Calculated properties

According to r2SCAN + spin-orbit coupling, p-type conduction in ScAuSi (space group P-6m2) (remark: The undoped crystal's own electrons and holes change the coefficient by 10 μV/K or more up to 10²⁰ per cm³ at 300 K, up to 10²⁰ at 600 K and up to 10²⁰ at 900 K, and the second set's often at heavier doping and lower temperature too. Those values, of which some even have their sign reversed, hang on the overlap, and on giving electrons and holes the same relaxation time. r2SCAN can close a real gap. HSE06 gives these bands no gap) has a thermopower at 300 K for a doping level of 1e+18 cm⁻³ of -3 μV K⁻¹, a thermopower at 300 K for a doping level of 1e+19 cm⁻³ of -3 μV K⁻¹, a thermopower at 300 K for a doping level of 1e+20 cm⁻³ of 0 μV K⁻¹ and a thermopower at 300 K for a doping level of 1e+21 cm⁻³ of 6 μV K⁻¹. According to r2SCAN+D4, demicheleite-(I) (BiSI) (space group Pnma) has a heat of formation of -0.50 eV per atom. Experiment gives it a formation enthalpy of -116.3 kJ/mol, or -0.4018 eV/atom (powder, 298 K, decomposition pressure measurements). According to r2SCAN+rVV10, Rb2Cu2SeS (space group Amm2) has an average QTAIM atomic volume of Rb of 30.3 Å^3, an average QTAIM atomic volume of Cu of 20.0 Å^3, an average QTAIM atomic volume of Se of 42.1 Å^3 and an average QTAIM atomic volume of S of 38.0 Å^3. According to DFT (r2SCAN), the (11-20) surface of NaY3SiS7 (space group P63) (ending in half a plane of Na2Si2S2 over 2 S) has a filled surface-state level above Ev of 0.52 eV and an azimuthally averaged tensile surface stress of 0.4 N/m. At the r2SCAN+U level, NaMn2CrF8 (space group Cmmm) shows a magnetic moment of 1.08 Bohr magnetons per atom. At the DFT (r2SCAN) level, Ba6PtO5 (space group C2/m) shows a ∂Eg/∂p of -29.1 meV/GPa, a calculated change in band gap per unit volumetric strain of 1.88 eV, a calculated V(∂Eg^dir/∂V) of 1.76 eV and a bulk modulus B of 64.4 GPa. According to r2SCAN with hybrid band edges, amorphous Si0.8Sc0.2O1.63N0.18 on 4H-SiC (remark: a learned potential made the glass) has a hole injection barrier of 1.79 eV. According to DFT (r2SCAN), ZnO (zinc(II) oxide) (space group P3m1) (T = 300 K) has a 3rd-order/2nd-order force ratio in percent for thermal displacements with classical statistics of 22, a percentage contribution of four-phonon processes to the scattering of heat-carrying phonons of 15 and an off-diagonal contribution to lattice thermal conductivity in percent of 2. According to DFT (r2SCAN), GeO2 (germanium oxide) (space group C2) (remark: signs depend on the cell's orientation) has a r43 (electronic contribution) of -0.98 pm/V, a r32 (electronic contribution) of -0.98 pm/V, a r22 (electronic contribution) of 0.68 pm/V, a r61 (electronic contribution) of 0.29 pm/V, a r41 (electronic contribution) of 0.22 pm/V and a r12 (electronic contribution) of 0.29 pm/V. At the r2SCAN+U level, CaLaV2O6 (space group Pm) shows an elastic stiffness C44 of 109 GPa, an elastic stiffness C55 of 98.4 GPa, an elastic stiffness C66 of 92.1 GPa, an elastic stiffness C15 of 10.0 GPa, an elastic stiffness C25 of -1.0 GPa and an elastic stiffness C35 of 0.8 GPa. At the hybrid DFT (HSE06) level, ZrIr3Ga2 (space group P4/mmm) (5 GPa) shows a calculated energy gap of 0.00 eV. According to DFT (r2SCAN), Ca2Ga3Sn (space group Cm) has an absorptive part ε2 of the interband dielectric function averaged from 800 to 2500 nm of 36. At the r2SCAN with HSE06 band edges level, antisite copper on the aluminum sublattice in CuAlGeS4 (space group I-4) (defect formation energy minimized over growth conditions) shows a formation energy in the -2 charge state with the Fermi level at the valence band maximum of 3.88 eV, a formation energy in the -3 charge state with the Fermi level at the valence band maximum of 7.12 eV and a formation energy in the -4 charge state with the Fermi level at the valence band maximum of 10.21 eV. At the DFT (r2SCAN) level, Co2VGa (space group Fm-3m) shows an ε2 at 0.5 eV excluding the intraband (Drude) term of 16, an ε2 at 0.75 eV excluding the intraband (Drude) term of 20, an ε2 at 1 eV excluding the intraband (Drude) term of 15, an ε2 at 1.25 eV excluding the intraband (Drude) term of 9.2, an ε2 at 1.5 eV excluding the intraband (Drude) term of 11 and an ε2 at 2 eV excluding the intraband (Drude) term of 58. At the DFT (PBEsol) level, Al3In3P4As2 (space group P3m1) (remark: without LO-TO splitting) shows a highest phonon wavenumber at q = 0 (without LO–TO splitting) of 440 cm⁻¹. According to SCAN, HfIr3H (space group Pm-3m) has a theoretical density of 20.28 g/cm³ and a DOS at the Fermi level of 0.21 per eV per atom. At the DD-RSH-CAM level, antisite zinc on the selenium sublattice in ZnBe2Se3 (space group Cc) (4a (0.1, 0.42, 0.37)) (remark: further charges may be stable) shows a (2-/-) CTL above the VBM of 3.84 eV and a (2-/-) CTL below the CBM of 0.14 eV. According to DFT (r2SCAN), Fr2RbAgF6 (space group Fm-3m) has a largest magnetic moment from the spin density integrated over an atomic sphere of 0.96 Bohr magnetons. At the DFT (r2SCAN) level, Ag3PSe4 (space group P-43n) shows a heat of formation of -0.13 eV per atom. According to HSE06 + spin-orbit coupling, p-type conduction in BaSr(SeO3)2 (space group R-3) has a thermopower at 900 K for a doping level of 1e+18 cm⁻³ of 752 μV K⁻¹, a thermopower at 900 K for a doping level of 1e+19 cm⁻³ of 554 μV K⁻¹, a thermopower at 900 K for a doping level of 1e+20 cm⁻³ of 356 μV K⁻¹ and a thermopower at 900 K for a doping level of 1e+21 cm⁻³ of 164 μV K⁻¹. At the r2SCAN+U+rVV10 level, NiCo3O8 (space group R-3m) shows an exfoliation energy of 22.5 meV/Å². According to DFT (r2SCAN), Pb3CdSe4 (space group I4/mmm) (I4/mmm atomic arrangement) has a volume of 27.9 Å³ per atom. According to r2SCAN + spin-orbit coupling, V2Ni3Rh4 (space group C2/m) has a V orbital moment for magnetization along the b axis of -0.007 Bohr magnetons. According to r2SCAN+rVV10, PbS (lead sulphide) (space group P63mc) has a valence-band hole effective mass within the ab plane of 0.62 m₀ and an effective mass of holes in the c direction of 0.21 m₀. Experimentally, PbS (Fm-3m) has a hole mass of 0.1 m_e (approximate). According to hybrid DFT (HSE06), a titanium interstitial in ordered Hf0.5Ti0.5O2 (space group P2/c) has a (3+/4+) CTL above the VBM of 3.26 eV, a (3+/4+) CTL below the CBM of 1.57 eV, a (2+/3+) CTL above the VBM of 3.61 eV, a (2+/3+) CTL below the CBM of 1.22 eV, a (+/2+) CTL above the VBM of 4.00 eV and a (+/2+) CTL below the CBM of 0.83 eV. According to hybrid DFT (HSE06), Zn in place of Ga at the interface of Al(001) on GaAs(001), ending in As (1.56×10¹⁴ per cm²) (remark: an idealized interface; the same calculation in r2SCAN failed its lab check on Si and Ge) has a dopant energy on the Ga sublattice deep inside GaAs, relative to the primary interface site of 0.54 eV, a site energy w.r.t. the main interface site (substituting for Ga, 4th GaAs atomic layer) of 0.23 eV and a ΔE (substituting for Ga in GaAs atomic layer 2, relative to the main interface site) of 0.00 eV. According to DFT (r2SCAN), CeBiNpN2 (space group I4mm) has an ε2 at 3 eV excluding the intraband (Drude) term of 9.4 and an ε2 at 5 eV excluding the intraband (Drude) term of 7.2. According to hybrid DFT (HSE06), CaEuCd2Pb2 (space group P3m1) has a calculated energy gap of 0.00 eV. At the DFT (r2SCAN) level, GaP (gallium(III) phosphide) (space group P42/mnm) shows a K/G of 1.96, a longitudinal acoustic velocity of 5.84 km/s, a transverse acoustic velocity of 3.22 km/s, an average speed of sound of 3.59 km/s, a Debye temperature (ΘD) of 385 K and an amorphous limit of the lattice thermal conductivity of 0.89 W/(m·K). Experimentally, GaP (F-43m) has a longitudinal speed of sound of 6.3 km/s, a transverse speed of sound of 3.75 km/s and a Debye temperature of 446 K (300 K). At the DFT (r2SCAN) level, MgZrAu2Zn2 (space group P-3m1) shows a heat of formation of -0.47 eV per atom. According to DFT (r2SCAN), TiTaOs8 (space group Pm) has a theoretical density of 19.96 g/cm³, a signed distance to the hull of all other phases (positive above) of 145 meV per atom, a cohesion energy of 7.86 eV per atom and a DOS at the Fermi level of 0.91 per eV per atom. According to DFT (r2SCAN), NaInTe2 (space group C2) has an orientationally averaged effective hole mass (harmonic average) of 0.414 m₀.